Simulation summary

HSE06 hybrid DFT predicts that Ba3NbV2O9 (Cm) has a computed E_gap of 2.24 eV.

HSE06 hybrid DFT gives CmSi3N5 (No. 19) a computed E_gap of 4.85 eV.

HSE06 hybrid DFT predicts that BiSb2 (No. 8) has a computed E_gap of 0.00 eV.

HSE06@PBE predicts that RuAl2 (No. 70) (at 4 GPa) has a computed E_gap of 0.54 eV. As measured, RuAl2 (Fddd) at ambient pressure has a band gap of 0.3 eV (polycrystal, 95% dense, Arrhenius fit of resistivity above 500 K).

HSE06 hybrid DFT predicts that β-Mg3As2 (P-3m1) has a computed E_gap of 1.54 eV. Experimentally, Mg3As2 (cubic, Ia-3) has a band gap of 2.6 eV.

r2SCAN+U+rVV10 predicts that TlCr2Br6 (P-31m) has a computed E_gap of 0.00 eV.

HSE06 hybrid DFT predicts that Ca6Bi3O (Cmc21) has a computed E_gap of 0.00 eV.

HSE06 hybrid DFT predicts that FeC4O4 (Ibam) (+2% uniaxial strain along [100], other dimensions held) has a computed E_gap of 3.07 eV.

sX-LDA predicts that As3BN4 (No. 215) (at the lattice parameters of In3BN4) has a computed E_gap of 0.00 eV.

HSE06 hybrid DFT predicts that gamma-TiCu (+0.75% shear, axes [001] and [100]) has a computed E_gap of 0.00 eV.

HSE06 with spin-orbit coupling gives Th3Sc3Zr4Pt7Au3Pb7Sn3 (No. 160) a computed E_gap of 0.13 eV.

r2SCAN+rVV10 gives Sn3Zr2SSe9 (No. 156) a computed E_gap of 0.56 eV.

GW (G0W0@r2SCAN) predicts that Cd2Ge2AsP3 (C2) has a computed E_gap of 1.33 eV.

HSE06 hybrid DFT gives NiPd2Pt2 (No. 166) a computed E_gap of 0.00 eV.

HSE06 hybrid DFT predicts that Ca4LaBiTa2O12 (No. 1) has a computed E_gap of 4.90 eV.

TASK predicts that Na3TiF7 (R3m) has a computed E_gap of 5.21 eV.